DFT results

r2SCAN meta-GGA gives calcium copper gallium germanide (Ca2Cu4GaGe3) (No. 115) a λ at the reflectance dip of 440 nm and a reflectance at the dip minimum of 34 %.
r²SCAN+U gives barium tantalum vanadium oxide (Ba2TaVO6) (No. 139) a nearest-neighbour bond length d(Ta–O) of 1.99 Å, a nearest-neighbour bond length d(V–O) of 2.02 Å and a nearest-neighbour bond length d(Ba–O) of 2.84 Å.
DFT (PBEsol) gives MgCd2BeTe4 (Pm) a lowest ω_opt(Γ) (< 0 if imaginary) of 24.75 1/cm, an average ε∞ of 7.529 and a directionally averaged long-wavelength refractive index of 2.744.
r2SCAN meta-GGA predicts that CoPt3 intermetallic (No. 65) has a total magnetic moment per atom of 0.77 μ_B/atom. In the lab, Co0.25Pt0.75 (Pm-3m) shows a saturation moment per atom of 0.7 μB.
r2SCAN meta-GGA gives Ba8IrPdAu2 intermetallic (No. 10) a 5d-projected electron count per Au site in the occupied bands of 9.9 and a band center ε_5d − EF of occupied Au states of -4.83 eV.
r²SCAN+U gives RbW2MoO8 (P-3m1) a separation of the two highest valence bands in the VBM spin channel of 0.12 eV.
PET-OMAD-S (machine-learned potential) gives Be2CdZnTe4 (I-4) a lowest ω_opt(Γ) (< 0 if imaginary) of 56.34 1/cm, a mean phonon thermal conductivity κph at a temperature of 300 K of 9.322 W/m-K, a lattice contribution to the thermal conductivity normal to the c axis at 300 K of 9.936 W/m-K, a c-axis lattice thermal conductivity at 300 K of 8.094 W/m-K and an orientation-averaged phonon thermal conductivity at 300 K for isotopically pure material of 9.680 W/m-K.
r²SCAN+rVV10 gives C3H6AgClN4 (No. 62) a first-order pressure coefficient of the electronic gap of -78.7 meV/GPa, a calculated ∂Eg/∂(ln V) of 1.36 eV, a calculated aV (lowest direct gap) of 0.88 eV and a bulk modulus (K) of 17.3 GPa.
r²SCAN shifted to the HSE06 gap gives silver gold sulfide (Ag5Au3S4) (No. 1) a long-wavelength refractive index of 2.76, an optical dielectric constant of 7.63, a real part of the complex refractive index at 589 nm of 3.13, an optical birefringence (λ → ∞) of 0.131, a birefringence at 589 nm of 0.171 and an optical absorption edge at 1 μm⁻¹ (direct transitions only) of 1.94 eV.
r²SCAN+rVV10 gives Cs2LiPS4 (No. 70) a VB1–VB2 splitting of 0.00 eV.
r2SCAN meta-GGA predicts that CuZn2TeO6 (P21/c) has a first-order pressure coefficient of the electronic gap of 11.8 meV/GPa, a calculated ∂Eg/∂(ln V) of -1.50 eV, a calculated aV (lowest direct gap) of -1.43 eV, a fractional change in magnetic moment per fractional change in volume of 0.01 and a bulk modulus (K) of 127 GPa.
r²SCAN+rVV10 predicts that carbon dioxide (No. 136) has a nearest-neighbour bond length d(C–O) of 1.16 Å.
r²SCAN+U predicts that strontium iron vanadium oxide (Sr3Fe2VO9) (No. 164) has a fractional change in magnetic moment per fractional change in volume of 0.12 and a bulk modulus (K) of 155 GPa.
rev-vdW-DF2 predicts that scandium indium aluminum nitride (Sc2InAlN4) (No. 160) has a ΔHf of -1.34 eV per atom.
r²SCAN+rVV10 gives ThOBr (No. 166) a hole effective mass in the ab plane of 1.9 m₀ and a c-axis hole mass mh,c of 11 m₀.
r²SCAN+rVV10 with HSE06 band edges predicts that the 2D heterostructure LaOCl/BiOI has a conduction band offset (top layer relative to the bottom layer) of 2.63 eV.
r2SCAN meta-GGA predicts that ZnSnAsP (No. 9) (remark: signs depend on the cell's orientation) has a clamped-ion electro-optic coefficient r23 of -3.93 pm/V, a clamped-ion electro-optic coefficient r13 of 3.88 pm/V, a clamped-ion electro-optic coefficient r42 of -3.91 pm/V, a clamped-ion electro-optic coefficient r51 of 3.84 pm/V, a clamped-ion electro-optic coefficient r11 of -0.98 pm/V and a clamped-ion electro-optic coefficient r33 of -0.10 pm/V.
r2SCAN meta-GGA gives LiSnSbS4 (Imma) an energy above the hull (EAH) of 40 meV/atom, a cohesive energy of 3.37 eV per atom, a crystal density of 3.82 g/cm3 and a heat of formation with spin-orbit effects included of -0.617 eV per atom.
r2SCAN meta-GGA gives Mn3Ni4Ga intermetallic (No. 139) a shear modulus G of 66.8 GPa, an elastic modulus of 175 GPa, a Poisson's ratio (μ) of 0.31, a crystal density of 7.97 g/cm3, a bulk modulus (K) of 154 GPa and a universal anisotropy factor AU of 5.1.
r2SCAN meta-GGA predicts that Pd5Cu3 (Fmmm) has a R at λ = 450 nm of 59 %, a R at λ = 550 nm of 65 %, a R at λ = 633 nm of 68 % and a R at λ = 650 nm of 68 %.
r²SCAN with spin–orbit coupling gives C16H10S2 (P-1) a valence-band spin splitting of 0.00 meV, a valence-band spin-splitting coefficient α of 0.00 eV Å, a CB spin splitting of 0.00 meV and a CB spin-splitting coefficient α of 0.00 eV Å.
r²SCAN+rVV10 gives I4/mmm NbPd3(101) on P42/mnm GeO2(100) a minimum atom–atom distance between film and substrate of 1.74 Å and a potential step due to the interface dipole of -2.44 eV.
r2SCAN meta-GGA predicts that La3Ag4Sn4 intermetallic (No. 71) has an unscreened plasma energy of the conduction electrons of 2.73 eV, an unscreened plasma energy (minimum over polarisation directions) of 2.14 eV, a lowest plasmon energy ħω_pl of 12.22 eV, a total solar absorptance of an opaque surface of 50 %, a daylight transmission at 10 nm thickness of 23 % and a bandwidth of hyperbolic dispersion of 0.00 eV.
r²SCAN with HSE06 band edges gives a H_i center in double perovskite Ba2InSbO6 (at the allowed chemical potentials that minimize its formation energy) a defect formation energy ΔHD,q (q = +1, EF = EV) of -1.31 eV.
r²SCAN+rVV10 with HSE06 band edges predicts that Al3Sc(111) on Al2O3(11−20) (corundum structure) has an n-type barrier height of 2.87 eV.
LAK predicts that ordered Ge0.75Si0.25 (No. 115) (6 GPa) has a hole effective mass mh* harmonically averaged over directions of 0.158 m₀.
r²SCAN+rVV10 predicts that cesium cerium zinc telluride (CsCeZnTe3) (No. 63) has a crystal density of 5.31 g/cm3, an energy above the convex hull of competing phases of -11 meV/atom and a cohesive energy of 3.70 eV per atom.
r2SCAN meta-GGA gives TiIrAl intermetallic (No. 189) an avg. Bader charge (Ti) of 1.47 e, an avg. Bader charge (Ir) of -3.24 e and an avg. Bader charge (Al) of 1.78 e.
r²SCAN+rVV10 with HSE06 band edges predicts that a cubic Ag(110)/orthorhombic NaAlF4(010) Schottky contact (remark: this method failed a lab check: a barrier's change between two metals on one substrate) has an n-type barrier height of 2.88 eV and a p-type barrier height of 6.42 eV.
r2SCAN meta-GGA predicts that potassium sodium vanadium oxide (KNaV2O6) (No. 15) (absolute temperature 300 K) has a median mean free path Λ of thermal energy carriers of 4.6 nm, a median vg of heat-carrying phonons of 2.5 km/s and a thermal-conductivity-weighted median phonon lifetime of 1.8 ps.
r2SCAN meta-GGA predicts that yttrium nickel aluminum sulfide (Y3NiAlS7) (No. 173) (absolute temperature 600 K) has a phonon thermal conductivity of 1.1 W/m-K, a lattice thermal conductivity κl in the absence of isotopic disorder of 1.1 W/m-K, a lattice thermal conductivity at a grain size of 100 nm of 0.98 W/m-K, a phonon thermal diffusivity Dph of 0.58 mm²/s, a heat capacity at constant volume (Cv) of 1.98 MJ/(m³ K) and an anharmonic linewidth/frequency (heat-capacity-weighted, %) of 4.3.
r²SCAN+U predicts that the (100) surface of Mg2Ni3O8 (C2/m) (ending in Mg over 4 O, from the bulk band edges) has a VBM depth below vacuum of 9.08 eV.